Computed values

| formula | space group | system | method | result | experiment |
|---|---|---|---|---|---|
| Cr1 Ta5 | P4/mmm, #123 | - | HSE12+SOC | average DOS within approximately ±0.2 eV of the Fermi level 0.851 states/eV per atom | - |
| Pd3 S4 Sr1 | Pm-3n, #223 | - | DFT-r2SCAN | reflectance at 450 nm 42 %; reflectance at 550 nm 40 %; reflectance at 633 nm 44 %; reflectance at 650 nm 46 % | - |
| Ga2AlN3 | Imm2 | - | DFT-HSE06 | theoretical lowest direct bandgap 3.77 eV; theoretical band gap in the presence of spin-orbit coupling 3.76 eV | Ga2AlN3 (alloy, P63mc): band gap 4.09 eV (film, photoluminescence peak) |
| orthorhombic nickel monosilicide | - | interstitial N diffusion | DFT-r2SCAN | migration energy (E_m) parallel to [1 0 0] 0.91 eV; upper limit of the migration energy for three-dimensional diffusion 1.18 eV | - |
| C8H14ClGaN6S2 | P-1, #2 | N-site vacancy, site 2i at 0.2 0.93 0.91, in equilibrium with the phases into which the crystal would decompose | r²SCAN+rVV10 with HSE06 band edges | defect formation energy E^f for a mid-gap Fermi level 0.46 eV | - |
| TiCuSi | Pnma | (100) surface, ending in Ti over Cu | DFT-r2SCAN | WF 2.85 eV | - |
| Pa1 Sc1 Te4 | P2/m, #10 | - | r²SCAN+rVV10 | effective hole mass along a direction tilted 15° from the normal to the b–c plane 1.2 m0; hole effective mass along b 1.4 m0; m_h at 15° to [001] 2.6 m0 | - |
| Li4 N6 Sn2 Sr3 | C2/m, #12 | - | r²SCAN shifted to the HSE06 gap | zero-frequency electronic refractive index 2.29; ε_inf 5.25; n(589 nm) 2.44; Δn (long-wavelength limit) 0.125; double refraction for 589 nm light 0.155; energy at which direct absorption first reaches 1 per micrometre 2.63 eV | - |
| Ag5 Bi2 F12 | C2/m, #12 | - | DFT-r2SCAN | hole mass m_h at 11 degrees from [10−1] 3.0 m0; hole effective mass along b 4.8 m0; hole mass m_h at 4 degrees from [101] 16 m0 | - |
| C26H38CuN4O8 | P1, #1 | - | r²SCAN+rVV10 | local magnetic moment on Cu 0.66 μ_B | - |
| CaSi2B2O8 | P-1 | electrons | r²SCAN + spin-orbit coupling | absolute Seebeck coefficient S(T = 600 K) at doping level N = 1e+18 cm⁻³ -605 μV/K; absolute Seebeck coefficient S(T = 600 K) at doping level N = 1e+19 cm⁻³ -408 μV/K; absolute Seebeck coefficient S(T = 600 K) at doping level N = 1e+20 cm⁻³ -223 μV/K; absolute Seebeck coefficient S(T = 600 K) at doping level N = 1e+21 cm⁻³ -87 μV/K | - |
| bixbyite indium oxide | - | Zn–Si defect pair (Zn_In–Si_In) | DFT-HSE06 | E_bind (E_F at midgap, energy released on pairing) 0.60 eV; E_bind (E_F at the CBM, energy released on pairing) 0.60 eV; E_bind (neutral pair from neutral constituents, energy released on pairing) 2.39 eV | - |